{"compound": "chalcopyrite magnesium germanium arsenide (001)/tetragonal cadmium tin arsenide (100)", "method": "r2SCAN+rVV10", "smallest atom-to-atom distance between the two slabs [Å]": 2.39}
{"compound": "beta-gallium sesquioxide", "system": "Fe replacing Ga", "method": "r2SCAN, against HSE06's band edges", "EC − ED [eV]": 2.82, "acceptor ionisation energy (EA − EV) [eV]": 3.99, "distance of the deepest charge transition level from the closer band edge [eV]": 1.36, "defect PL peak position [eV]": 2.75, "classical energy barrier to non-radiative capture at the defect [eV]": 3.04}
{"compound": "NiRu4Al5", "space_group": "P4/mmm", "method": "r2SCAN meta-GGA", "average Bader charge of Ni [e]": -1.40, "average Bader charge of Ru [e]": -2.18, "average Bader charge of Al [e]": 2.02}
{"compound": "BeSnAsP", "space_group": "I212121", "method": "r2SCAN meta-GGA", "remark": "signs depend on the cell's orientation", "Pockels coefficient r63 [pm/V]": 1.35, "Pockels coefficient r52 [pm/V]": 0.87, "Pockels coefficient r41 [pm/V]": 0.82}
{"compound": "Na2In3BrCl4", "space_group": "C2/m", "method": "GGA-PBEsol", "formation energy per atom [eV atom⁻¹]": -1.16}
{"compound": "SiO2", "space_group": "C2", "method": "evGW0@r2SCAN", "theoretical min. direct gap [eV]": 9.174, "expt.": "SiO2 (P42/mnm): optical gap 8.75 eV (single crystal, 290 K, optical absorption threshold)"}
{"compound": "TlAsO3", "space_group": "P-31c", "method": "r2SCAN+rVV10", "dNN(As–O) [Å]": 1.84, "dNN(Tl–O) [Å]": 2.48}
{"compound": "NbW", "space_group": "Cmmm", "method": "r2SCAN+D3(BJ)", "DOS near EF (about ±0.2 eV) [states/eV per atom]": 0.632, "mean magnitude of the group velocity on the Fermi surface [10⁵ m/s]": 7.414, "directionally averaged bare plasma frequency [eV]": 8.178, "orientationally averaged ρλ figure of merit [10⁻¹⁶ Ω m²]": 6.764}
{"compound": "YCu4Zn", "space_group": "F-43m", "method": "r2SCAN meta-GGA", "4d-projected electron count per Y site in the occupied bands": 2.7, "mean energy of the filled yttrium 4d states measured from the Fermi level [eV]": -2.81, "3d-projected electron count per Cu site in the occupied bands": 9.7, "mean energy of the filled copper 3d states measured from the Fermi level [eV]": -3.19, "3d-projected electron count per Zn site in the occupied bands": 10, "mean energy of the filled zinc 3d states measured from the Fermi level [eV]": -7.39}
{"compound": "Fe6O7F5", "space_group": "C2", "method": "r2SCAN+U shifted to the HSE06 gap", "theoretical onset–gap separation (E_onset − E_gap) [eV]": 0.37, "photon energy at which the direct absorption coefficient reaches 10 μm⁻¹ [eV]": 2.18, "direct absorption coefficient at 589 nm [per μm]": 0.00, "ideal PCE at 0.5 μm absorber thickness (direct transitions only) [%]": 15.3}
{"compound": "Ag2PS5", "space_group": "Cm", "method": "r2SCAN+rVV10", "average Bader charge of Ag [e]": 0.51, "average Bader charge of P [e]": 1.53, "average Bader charge of S [e]": -0.51}
{"compound": "Cs2SeF2BrCl3", "space_group": "Fmm2", "method": "r2SCAN meta-GGA", "remark": "doubtful: the cell and its end members may not have kept one structure", "mixing energy relative to Cs2SeF2Cl4 and Cs2SeF2Br4 in the I4/mmm structure [meV/atom]": 2.225}